First-principles data

HfZr$_3$Sb$_2$As$_2$ in P3m1, neutral vacant Zr site (VZr) (site 2 of 3), 32 atoms per supercell; HSE06; electronic DOS in a window of about ±0.4 eV centered on the Fermi energy 0.369 states/eV per atom
K3UCl6 in P21/c; HSE06; highest U on-site moment magnitude within atom-centered spheres 2.72 μ_B
Ti4Ru3Rh in Pmmm; r2SCAN; minimum Ti–Ru interatomic distance 2.63 Å; minimum Ti–Rh interatomic distance 2.66 Å
Ba$_2$Cu$_2$F$_7$ in P$\bar{1}$; HSE06; computed band-gap energy 0.72 eV
Pd$_2$Pt$_5$Al in I4/mmm; r2SCAN; CIE L* 88; color coordinate a* 0.00; colour coordinate b* 4; CIE 1976 a,b chroma 4
Ag3RuBr6Cl2 in C2/m; r2SCAN+rVV10; 4d-projected electron count per Ag site in the occupied bands 9.8; barycentre of the filled part of the Ag 4d band referenced to the Fermi energy -2.85 eV; 4d-projected electron count per Ru site in the occupied bands 6.6; barycentre of the filled part of the Ru 4d band referenced to the Fermi energy -3.11 eV; 4p-projected electron count per Br site in the occupied bands 5.3; barycentre of the filled part of the Br 4p band referenced to the Fermi energy -2.74 eV
InAl$_2$Se$_3$ in C2/m; PET-OMat-S+D3(BJ) (machine-learned potential); atomic volume 26.3 A^3/atom
ZnMnGa$_4$S$_8$ in C2, T = 600 K; r2SCAN; upper cut-off frequency enclosing 50% of the integrated spectral thermal conductivity κ(ω) for 100 nm grains 55 cm⁻¹; upper cut-off frequency enclosing 90% of the integrated spectral thermal conductivity κ(ω) for 100 nm grains 92 cm⁻¹
Y$_2$Mo$_4$O$_{15}$ in P2$_1$/c; PBE+D3 (remark: D3 may have made this false); a 6.840 Å; lattice parameter b 9.617 Å; c 10.565 Å; β 105.42 deg [experiment: a = 6.811, b = 9.583, c = 10.512 Å (monoclinic, single crystal, 293 K, single-crystal X-ray diffraction, on the paper's own axes)]
Y$_2$Pt$_3$ZnSi$_4$ in P$\bar{4}$m2; r2SCAN (remark: metallic, and in good metals electrons carry most of the heat); B/G ratio 2.75; speed of longitudinal sound waves 4.96 km s⁻¹; transverse sound velocity 2.46 km s⁻¹; average sound speed v$_{avg}$ 2.76 km s⁻¹; Debye temperature 319 K; minimum lattice thermal conductivity 0.83 W/mK
MnSc$_2$Se$_2$S$_2$ in Cm; HSE06; computed direct band gap 1.77 eV
Zn$_6$VO$_4$(PO$_4$)$_3$ in P1; r2SCAN; stiffness coefficient c$_{24}$ 9.8 GPa; stiffness coefficient c$_{25}$ -2.2 GPa; stiffness coefficient c$_{26}$ 1.0 GPa; stiffness coefficient c$_{34}$ -1.0 GPa; stiffness coefficient c$_{35}$ -1.1 GPa; stiffness coefficient c$_{36}$ -0.4 GPa
Ca$_6$Ta$_7$N$_{14}$ in R$\bar{3}$; PBEsol; shear modulus of elasticity 142 GPa; elastic modulus (E) 344 GPa
SrPd3Bi2 in C2/m; r2SCAN+rVV10, with independent particles; film extinction coefficient at 365 nm 2.27; film n at 365 nm 2.19
orthorhombic CrVO$_4$ in Cmcm; r2SCAN+U; rms displacement u$_{rms}$ of O along [100] at T = 298 K 0.080 Å; rms displacement of O along the b axis at 298 K 0.080 Å; rms displacement of O along c at 298 K 0.079 Å
Mo$_2$CoCu in Pmm2; LDA (remark: doubtful: it includes the strain energy of another functional's geometry); E$_{form}$ 0.11 eV per atom